DFT results

[SCAN] scheelite hafnium germanate: average volume per atom = 10.3 Å³ per atom [measured: volume = 10.34 Å³/atom (diffraction)]
[r2SCAN+rVV10] ThN(100) on a Zn2V2O7(110) substrate: d_min (film–substrate) = 2.31 Å, interface dipole Δ = -2.68 eV
[PBEsol] Ag3Cu3O2 (P1, #1): calculated band gap = 0.00 eV
[r²SCAN] CoSc6Te2 (P-62m, #189): enthalpy of formation = -0.69 eV atom⁻¹
[r²SCAN] Au7Ag4Pd (P-1, #2): palladium electric field gradient (V_zz) = 1.14 ×10²¹ V/m², (V_xx − V_yy)/V_zz at the Pd site = 0.45, modulus of the palladium nuclear quadrupole coupling e²Qq/h = 18.1 MHz, highest ν_NQR(Pd) = 5.24 MHz
[r2SCAN+U] Sn4Co2BaO11 (C2/c, #15): barium 5p occupation number per atom = 5.9, normalized first moment of the occupied Ba 5p projected density of states about the VBM = -11.33 eV, cobalt 3d occupation number per atom = 7.2, normalized first moment of the occupied Co 3d projected density of states about the VBM = -2.39 eV, tin 5s occupation number per atom = 0.6, normalized first moment of the occupied Sn 5s projected density of states about the VBM = -7.18 eV
[AMSET without the carriers' screening of phonons (r2SCAN's bands fitted to HSE06's, with spin-orbit coupling)] Sn3As3P (I213, #199), temperature: 900, bands: hse06, carriers: holes, doping: 19: polar optical phonon (POP) fraction of intrinsic hole scattering at 900 K = 68 %, intrinsic hole–polar-phonon scattering rate at 900 K = 42.8 per ps, AMSET electrical conductivity at 900 K for a hole concentration of 10¹⁹ cm⁻³ = 50 S/cm, S (AMSET, p = 10¹⁹ cm⁻³, T = 900 K) = 525 uV/K
[r²SCAN] SnBa4P (P4/mmm, #123): phosphorus electric field gradient (V_zz) = 0.17 ×10²¹ V/m², (V_xx − V_yy)/V_zz at the P site = 0.00
[r2SCAN+rVV10 with HSE06 band edges] corundum-type In2O3(01−12) with an Ir(111) overlayer: electron Schottky barrier = 0.15 eV
[r²SCAN] ScMgPdAl (F-43m): closest Mg–Al contact distance = 2.81 Å, closest Sc–Mg contact distance = 2.81 Å, closest Sc–Pd contact distance = 2.81 Å
[r²SCAN] Co2BaP2 (I4/mmm, #139): ε″ (interband, 0.5 eV) = 21, ε″ (interband, 0.75 eV) = 20, ε″ (interband, 1 eV) = 13, ε″ (interband, 1.25 eV) = 15, ε″ (interband, 1.5 eV) = 13, ε″ (interband, 2 eV) = 10
[HSE06] tetragonal barium tungsten oxide, N substituting for O (NO): ε(3+/2+) − E_v = 0.97 eV, E_c − ε(3+/2+) = 5.34 eV, ε(0/-) − E_v = 2.65 eV, E_c − ε(0/-) = 3.67 eV
[r²SCAN] BiF4 (I41/amd, #141): bismuth 6s occupation number per atom = 1.5, centroid of the occupied Bi 6s PDOS (E_F = 0) = -8.34 eV, bismuth 6p occupation number per atom = 0.9, centroid of the occupied Bi 6p PDOS (E_F = 0) = -5.11 eV, fluorine 2p occupation number per atom = 5.5, centroid of the occupied F 2p PDOS (E_F = 0) = -3.39 eV
[r²SCAN] Ta3V3Pt2 (Pmm2): average volume per atom = 15.8 Å³ per atom
[r²SCAN] SnGa3Zn4La2 (P-4m2, #115): tin 5p occupation number per atom = 3.1, centroid of the occupied Sn 5p PDOS (E_F = 0) = -3.40 eV
[HSE06] BSb (P42/mnm): directionally averaged hole effective mass (harmonic mean) = 0.271 m₀